With r²SCAN+rVV10 shifted to the HSE06 gap, we obtain for Ba2ZnBiAs (space group P2_1/m, No. 11) a calculated absorption edge offset above Eg of 0.29 eV, a lowest photon energy with direct absorption coefficient α_dir ≥ 10 μm⁻¹ of 1.61 eV, a direct optical absorption coefficient α at λ = 589 nm of 32 per μm and an ideal PCE at 0.5 μm absorber thickness (direct transitions only) of 19.3 %.
Experiment gives ZnS (P63mc) a volume of 19.76 Å³/atom (10-layer polytype, diffraction). Experiment gives ZnS (F-43m) a bulk modulus of 77.1 GPa. Experiment gives ZnS (phase not stated) a density of 4.08 g/cm³ (CVD material). With r²SCAN, we obtain for 10H-zinc sulfide (space group P6_3mc, No. 186) a 300 K volume of 19.73 Å^3/atom, a density at 300 K of 4.10 g/cm3, a static-lattice bulk modulus of 79 GPa and a modulus of hydrostatic compression at a temperature of 0 K of 77 GPa.
Calculations on Ag3AuSb4Te4 (space group P-1, No. 2) (P-1 ordering, 33% unlike pairs) with HSE06 yield a density of states N(E) averaged over approximately EF ± 0.4 eV of 0.234 states/eV per atom.
Calculations on SrAg3Al2 (space group P6/mmm, No. 191) (ε_[0001] = -1.5%, uniaxial) with PBEsol (remark: doubtful) yield a ΔE vs. the undeformed cell of 2.182 meV per atom.
Calculations on a random alloy of MgMo0.25Cr0.75O4 (space group C2/m) with HSE06 yield a calculated Eg of 3.85 eV.
With r²SCAN+rVV10, we obtain for the calcium fluoride (111)/single-layer hafnium diselenide interface (remark: an idealized interface; this method failed its lab check) a reciprocal of the relaxed-ion interface capacitance per unit area of 6.0 m²/F and an additional equivalent oxide thickness (EOT) including ionic relaxation of 2.1 Å.
With HSE06+D3, we obtain for HgB2Se2 (space group R-3m) a net magnetic moment μ of 0.00 μ_B/atom.
Calculations on the (01-12) surface of Zr4CN3 (space group P3m1) with r²SCAN yield a surface energy γ of 2.04 J m⁻².
Calculations on glassy Al0.6Si0.23Ta0.17O1.78 with r²SCAN+rVV10 (remark: a learned potential made the glass) yield a mass density of 4.00 g/cm3.
Calculations on the SrLaCuSe3(010) surface (space group P2_1/m, No. 11) (4.1 Å thick film) with PET-OMAD-S (machine-learned potential) yield a surface energy γ of 0.53 J m⁻².
With HSE06 with spin–orbit coupling, we obtain for Ba4BiAsO (space group I4mm, No. 107) an undoped electrical conductivity over relaxation time along the a axis at 600 K of 0.0043 ×10¹⁸ per Ω m s, an undoped electrical conductivity over relaxation time along the a axis at 900 K of 0.073 ×10¹⁸ per Ω m s, an intrinsic electrical conductivity in the c direction divided by the relaxation time at 600 K of 0.00066 ×10¹⁸ per Ω m s and an intrinsic electrical conductivity in the c direction divided by the relaxation time at 900 K of 0.010 ×10¹⁸ per Ω m s.
Calculations on Zr3AuAl3 (space group Cmcm) with r²SCAN yield an avg. Bader charge (Zr) of 1.21 e, an avg. Bader charge (Au) of -2.79 e and an avg. Bader charge (Al) of -0.28 e.
Calculations on Na2PbNiO4 (space group P2/m, No. 10) with r²SCAN+U yield a calculated Eg of 1.29 eV.
With r²SCAN, we obtain for SrCaAu10 (space group Pmmm, No. 47) a Vzz at the Sr nucleus of 5.32 ×10²¹ V/m², an electric field gradient asymmetry η at the strontium nucleus of 0.07, an abs(CQ) for Sr of 39.3 MHz, a highest-frequency Sr NQR line of 6.54 MHz, a Vzz at the Ca nucleus of 2.74 ×10²¹ V/m² and an electric field gradient asymmetry η at the calcium nucleus of 0.04.
With r²SCAN+U, we obtain for ZnNiCr4O8 (space group Cm) an abs(CQ) for Ni of 25.9 MHz and a highest-frequency Ni NQR line of 13.0 MHz.
Calculations on mobile electrons in Cd3BeO4 (space group Pmn2_1, No. 31) with HSE06 with spin–orbit coupling yield an absolute Seebeck coefficient S(T = 300 K) at doping level N = 1e+18 cm⁻³ of -317 uV/K, an absolute Seebeck coefficient S(T = 300 K) at doping level N = 1e+19 cm⁻³ of -139 uV/K and an absolute Seebeck coefficient S(T = 300 K) at doping level N = 1e+20 cm⁻³ of -38 uV/K.